| Crystal | Symmetry | Case | Method | Remark | Result | experiment |
|---|---|---|---|---|---|---|
| Fr$_4$CuSi$_2$O$_7$ | P$\bar{1}$ | - | DFT-r2SCAN | - | electron effective mass at 7° from the a axis 35 m0 | - |
| Rh$_2$VIn | I4/mmm | - | DFT-r2SCAN | - | volume 15.1 Å^3/atom | - |
| Mg$_4$SnSiO$_8$ | P3m1 | - | rigid-ion Morse (force field) | - | lowest optical-branch frequency at the BZ center (negative for an imaginary mode) -64.94 cm⁻¹ | - |
| Ta$_2$VC | P6$_3$/mmc | same cell size and shape as Ta$_2$AlC | DFT-PBEsol | - | net spin moment 0.19 μ_B/atom | - |
| Cs2TaSeBr5 | I4mm | - | r2SCAN+rVV10 | - | energy offset between the first and second valence bands 0.00 eV | - |
| MgPSeS$_2$ | C2/m | 600 K | r2SCAN+rVV10 | - | size of cubic forces relative to harmonic forces in per cent for classical thermal motion 22; percentage contribution of four-phonon processes to the scattering of heat-carrying phonons 11; coherence contribution to lattice thermal conductivity in percent 6 | - |
| CaNi$_5$ | P6/mmm | - | DFT-r2SCAN | - | G 71.4 GPa; Young's modulus (Y) 183 GPa; Poisson's ratio 0.28; mass per unit volume 6.90 g/cc; hydrostatic bulk modulus 138 GPa; universal anisotropy index A^U 0.12 | density 6.5 g/cm³ |
| Sr3CaCu2O6 | Cm | - | DFT-r2SCAN | - | rate of change of the band gap with pressure -1.7 meV/GPa; calculated volumetric deformation potential of the energy gap 0.19 eV; calculated a$_V$ (lowest direct gap) 0.26 eV; logarithmic volume derivative of the magnetic moment 0.14; hydrostatic bulk modulus 109 GPa | - |
| MgCuP | Pnma | P vacancy | r2SCAN with HSE06 band edges | - | charge-state transition level (0/1+) referenced to the VBM 0.46 eV; charge-state transition level (0/1+) under the CBM 0.04 eV | - |
| La$_2$YCu$_2$Ga$_2$ | R$\bar{3}$m | - | DFT-r2SCAN | - | spectral width of the hyperbolic regime 0.00 eV; average interband ε₂ between 800 and 2500 nm 43 | - |
| Sr2AuO2Br | R-3m | - | DFT-PBEsol | - | calculated direct band gap 2.542 eV | - |
| AgCu$_3$Co$_4$O$_{12}$ | Im$\bar{3}$ | - | r2SCAN+U | - | net spin moment 0.10 μ_B/atom | - |
| SmGdO$_2$Cl$_2$ | P4mm | - | DFT-r2SCAN | 4f levels left out | energy above the hull (EAH) 0.0 meV per atom; mass per unit volume 6.44 g/cc; total magnetization excluding the 4f moments of samarium 0.00 μB per formula unit | - |
| Ca$_2$RuPdN | P4/mmm | - | DFT-r2SCAN | - | ε$_2$ at 3 eV excluding the intraband (Drude) term 5.9; ε$_2$ at 5 eV excluding the intraband (Drude) term 3.3 | - |
| CdO | P6$_3$mc | neutral O monovacancy (site 1 of 2), 32-atom host supercell, O-rich regime | DFT-PBEsol | - | E$_f$ 2.43 eV | - |
| Y$_3$PSe$_2$ | P$\bar{3}$m1 | - | DFT-r2SCAN | - | volume 23.6 Å^3/atom | - |
| Ti$_3$TaIn$_2$ | P4/mmm | under an applied pressure of 10 GPa | AM05 | - | mean density of states in a window of roughly ±0.2 eV centred on E$_F$ 0.673 states/eV per atom | - |
| Nb$_2$IrGa$_3$ | R$\bar{3}$m | - | PET-OMat-S (machine-learned potential) | - | volume 15.9 Å^3/atom | - |
| YIrAl$_2$ | Cmcm | - | DFT-r2SCAN | - | yttrium 4d occupation number per atom 2.0; band center ε_4d − E$_F$ of occupied Y states -2.53 eV; iridium 5d occupation number per atom 8.2; band center ε_5d − E$_F$ of occupied Ir states -3.00 eV; aluminum 3p occupation number per atom 2.2; band center ε_3p − E$_F$ of occupied Al states -3.09 eV | - |
| PdSi$_2$ | Cmce | (100) facet, terminated by half a layer of Si over Pd | DFT-r2SCAN | - | workfunction 4.90 eV | - |
| MoCo$_5$Pt$_6$ | Immm | - | PET-OMat-S (machine-learned potential) | - | lowest optical-branch frequency at the BZ center (negative for an imaginary mode) 83.06 cm⁻¹ | - |
| Bi$_2$GaSe$_4$ | R$\bar{3}$m | - | r2SCAN+rVV10 | - | volume 26.4 Å^3/atom | - |
| BN | Fmm2 | - | r2SCAN+rVV10 shifted to the HSE06 gap | - | RI (long-wavelength limit) 1.93; optical permittivity ε$_{opt}$ 3.72; real part of the complex refractive index at 589 nm 1.97; long-wavelength refractive-index anisotropy 0.380; Δn at 589 nm 0.411; V$_d$ 35 | BN (hexagonal layered (hBN), P63/mmc): size of the birefringence 0.9 (single crystal, at 250 nm, optically negative, imaging spectroscopic ellipsometry); BN (phase not stated): refractive index 2.117 (at 589 nm, 4-coordinate polymorph), electronic permittivity 4.5 |
| V5O12 | C2 | - | r2SCAN+U | - | VB1–VB2 splitting in the spin channel of the VBM 1.09 eV | - |
| CoNiIr$_2$ | C2/m | - | DFT-r2SCAN | - | Ni quadrupolar coupling constant C$_Q$ (absolute value) 5.83 MHz; highest ν$_{NQR}$(Ni) 3.06 MHz | - |
| Zn$_3$In$_2$N$_4$ | P4$_2$/nmc | - | DFT-r2SCAN | - | volume 13.4 Å^3/atom | - |
| TiV$_3$In$_2$C$_2$ | P3m1 | - | DFT-PBEsol | - | formation energy per atom -0.52 eV atom⁻¹ | - |
| C12H6O2S2 | P21/c | - | DFT-HSE06 | - | calculated E$_{gap}$ 2.51 eV | - |
| Pd$_3$Cu$_3$Zn$_2$ | Pmmm | - | DFT-r2SCAN | - | ε$_2$ at 3 eV excluding the intraband (Drude) term 9.2; ε$_2$ at 5 eV excluding the intraband (Drude) term 5.4 | - |
| FePaF$_6$ | Immm | - | r2SCAN+U shifted to the HSE06 gap | - | index of refraction along a at a wavelength of 589 nm 1.44; refractive index along the b axis at 589 nm 1.43; c-axis refractive index at 589 nm 1.44 | - |
| V$_4$Mn$_5$Si | P4/mmm | - | DFT-r2SCAN | - | T$_{MFA}$ 3630 K; Θ$_{CW}$ -6030 K | - |
| SmNiP | P6$_3$/mmc | - | DFT-r2SCAN | - | ρλ along the worst axis 32.2 ×10⁻¹⁶ Ω m² | - |